galena (PbS) (space group Fm-3m, No. 225), +1.5% (001) biaxial strain; PBEsol (remark: without LO-TO splitting); highest Γ-point phonon frequency: 75 cm⁻¹; vs experiment: unstrained PbS (Fm-3m): highest zone-centre phonon 65.04 cm⁻¹ (300 K, zone-centre TO phonon)
Cs2 Se2 (space group Pbam, No. 55); G0W0@r²SCAN, before the exciton; theoretical QP gap E_g (G₀W₀, no e–h interaction): 3.20 eV
C1 N3 Nb2 Ta2(010) surface (space group C2/m, No. 12), 6.0 Å thick layer; PBEsol; WF: 4.08 eV
α-ZnMoO4; r2SCAN; mean atomic volume: 14.4 A^3/atom; vs experiment: volume 14.27 Å³/atom (diffraction)
delafossite AgTaN2 (space group R-3m); G0W0@r²SCAN; minimum over k of E_c(k) − E_v(k) in r2SCAN-based G0W0: 1.90 eV; difference between the direct and fundamental band gaps (G0W0 from r2SCAN): 0.47 eV
LiBH4 phase III; r2SCAN; density: 0.72 g/cm³; E_hull (compound itself excluded from the hull): 20 meV/atom; cohesive energy E_c: 3.20 eV/atom; vs experiment: LiBH4 (orthorhombic, Pnma): density 0.66 g/cm³
Al1 As3 Ga2 (space group I-4m2, No. 119), +3% (001) biaxial strain; PBEsol+D3(BJ); mean atomic volume: 23.0 A^3/atom
C2 W1 Zr1 (space group P-6m2, No. 187); PBEsol; lattice parameter a: 3.097 Å; c: 5.392 Å; density: 11.09 g/cm³; average nearest-neighbor distance ⟨d_NN⟩: 2.207 Å
Co1 La2 O4 (space group I4/mmm, No. 139); PET-OMat-S (machine-learned potential); second-order elastic constant C44: 54.94 GPa; VRH Poisson's ratio: 0.262; polycrystalline longitudinal sound velocity: 5.073 km/s; transverse elastic wave velocity in the polycrystal: 2.882 km/s; Debye temperature Θ_D from the average sound velocity: 398.9 K
B3 Be4 Ni3 (space group P63mc, No. 186); PBE; density: 4.94 g/cm³; E_hull (compound itself excluded from the hull): 94 meV/atom; cohesive energy E_c: 4.99 eV/atom; total density of states (TDOS) at E_F: 0.24 per eV per atom
As4 Cd3 Li4 Zn1 (space group P-43m, No. 215); PBEsol; E_form: -0.47 eV/atom
L12 TaCo3; revPBE; DOS near E_F (about ±0.2 eV): 0.961 states/eV per atom; mean magnitude of the group velocity on the Fermi surface: 2.601 10⁵ m/s